Computed values

DFT-r2SCAN run on Sr2MgPt3Al4 in P-4m2 finished: volume = 20 Å³/atom
r2SCAN+U run on LaCrO₄ in I4₁/amd, #141 finished: volume = 15 Å³/atom
DFT-r2SCAN run on NbAuB in P-62m finished: volume = 14 Å³/atom
DFT-HSE06 run on CsNaSe in P6̄m2, #187 finished: volume = 36 Å³/atom [experiment: CsNaSe (P4/nmm): volume 33.56 Å³/atom (diffraction)]
r2SCAN+rVV10 run on Tl₅AsS₄ in C2/m, #12 finished: volume = 27 Å³/atom
r2SCAN+rVV10 run on RbBaPaSe₄ in I4mm, #107 finished: volume = 35 Å³/atom
DFT-r2SCAN run on InGaAlAs₃ in Cc, #9 finished: volume = 25 Å³/atom
DFT-PBEsol run on ScRuGa5 in P4/mmm finished: volume = 17 Å³/atom
DFT-r2SCAN run on Sr₂In₂Al in C2/m, #12 finished: volume = 31 Å³/atom
DFT-r2SCAN run on SrNb₈O₁₄ in Pbam, #55 finished: volume = 12 Å³/atom [experiment: volume 12.34 Å³/atom (diffraction)]
BEEF-vdW run on Bi₂Sb₂S₃Te₃ in P2/m, #10 finished: volume = 32 Å³/atom
DFT-r2SCAN run on CoSc₂O in R3̄m, #166, -2% uniaxial strain parallel to [0001] finished: volume = 13 Å³/atom
PET-OMAD-S (machine-learned potential) run on Ru₂P₂SeS in P1̄, #2, P1̄-ordered, unlike-pair fraction 57% finished: volume = 15 Å³/atom
DFT-r2SCAN run on YMn2Ga4 in I4/mmm finished: volume = 17 Å³/atom
GFN1-xTB (tight binding) run on Bi₄STeSe₄ in Cm, #8 finished: volume = 26 Å³/atom
DFT-PBEsol run on Sr₂Ir in I4/mcm, #140 finished: volume = 29 Å³/atom
DFT-r2SCAN run on LiBC4O8 in Pnma finished: volume = 11 Å³/atom [experiment: volume 11.37 Å³/atom (295 K, diffraction)]
DFT-r2SCAN run on La3Ga5HfO14 in P321 finished: volume = 13 Å³/atom
r2SCAN+U run on Ho₂Cr₂O₇ in P1, #1 finished: volume = 11 Å³/atom
DFT-HSE06 run on WC in P63/mmc finished: volume = 10 Å³/atom [experiment: WC (P-6m2): volume 10.38 Å³/atom (diffraction)]
PBEsol+D3 run on SrB₂S₄ in I4/m, #87 finished: volume = 18 Å³/atom [experiment: SrB2S4 (R-3): volume 21.93 Å³/atom (diffraction)]
DFT-r2SCAN run on PbGeSe₂ in R3̄m, #166 finished: volume = 26 Å³/atom
DFT-r2SCAN run on Zr₆Fe₂Ga in Immm, #71 finished: volume = 20 Å³/atom
rVV10 run on TlTaF₆ in R3̄m, #166 finished: volume = 17 Å³/atom